DFT-PBEsol gives hexagonal PtSn (at 4 GPa) a 298.15 K entropy of 81.10 J/(mol K).
PET-OMAD-S (machine-learned potential) gives BaGaSiH (P3m1) a 298.15 K entropy of 111.28 J/(mol K).
DFT-PBEsol predicts that D022 VAl3 (I4/mmm) has a 298.15 K entropy of 83.24 J/(mol K).
As measured, KHF2 (I4/mcm) has a standard entropy of 105 J/(mol K) (tetragonal). PET-OMAD-S (machine-learned potential) gives tetragonal potassium hydrogen difluoride (KHF2) a 298.15 K entropy of 105.32 J/(mol K).
Experimentally, SiC (phase not stated) has a standard entropy of 16.61 J/(mol K) (298.15 K). PET-OMAD-S (machine-learned potential) gives SiC (silicon carbide) (P-6m2) a 298.15 K entropy of 19.972 J/(mol K).
Experimentally, Re (P63/mmc) at ambient pressure has a standard entropy of 36.86 J/(mol K) (298 K). PET-OMAD-S (machine-learned potential) predicts that hexagonal close-packed rhenium (Re) (at 2 GPa) has a 298.15 K entropy of 37.41 J/(mol K).
Experiment gives Lu (hcp, P63/mmc) at ambient pressure a standard entropy of 50.96 J/(mol K) (298.15 K). DFT-PBEsol gives hcp lutetium (Lu) (at 0.5 GPa) a 298.15 K entropy of 49.80 J/(mol K).
As measured, Mg (P63/mmc) has a standard entropy of 32.68 J/(mol K) (298.15 K). DFT-PBEsol predicts that alpha-magnesium (Mg) has a 298.15 K entropy of 31.48 J/(mol K).
Measurements on Al4C3 (R-3m) at ambient pressure find a standard entropy of 89 J/(mol K) (298 K). DFT-PBEsol gives rhombohedral aluminum carbide (Al4C3) (at 20 GPa) a 298.15 K entropy of 76.72 J/(mol K).
PET-OMAD-S (machine-learned potential) predicts that InBNAs (R3m) has a 298.15 K entropy of 80.80 J/(mol K).
When BeO (P63mc) is measured, the standard entropy is 14 J/(mol K) (298.15 K, evaluated compilation). DFT-PBEsol predicts that wurtzite BeO (P63mc) has a 298.15 K entropy of 14.204 J/(mol K).
DFT-PBEsol predicts that TaHfC2 (R-3m) has a 298.15 K entropy of 79.28 J/(mol K).
In the lab, YPO4 (I41/amd) shows a standard entropy of 93.84 J/(mol K) (298.15 K, experimental value quoted from Gavrichev et al. 2010). PET-OMAD-S (machine-learned potential) gives xenotime yttrium phosphate (YPO4) (I41/amd) a 298.15 K entropy of 94.56 J/(mol K).
PET-OMAD-S (machine-learned potential) predicts that ordered Cd0.5Zn0.5Te (P3m1) has a 298.15 K entropy of 89.10 J/(mol K).
DFT-PBEsol predicts that YGa2 (P6/mmm) has a 298.15 K entropy of 111.87 J/(mol K).
Experiment gives MoC (phase not stated) at ambient pressure a standard entropy of 36.67 J/(mol K) (298 K). DFT-PBEsol predicts that γ-molybdenum monocarbide (MoC) (at 10 GPa) has a 298.15 K entropy of 25.04 J/(mol K).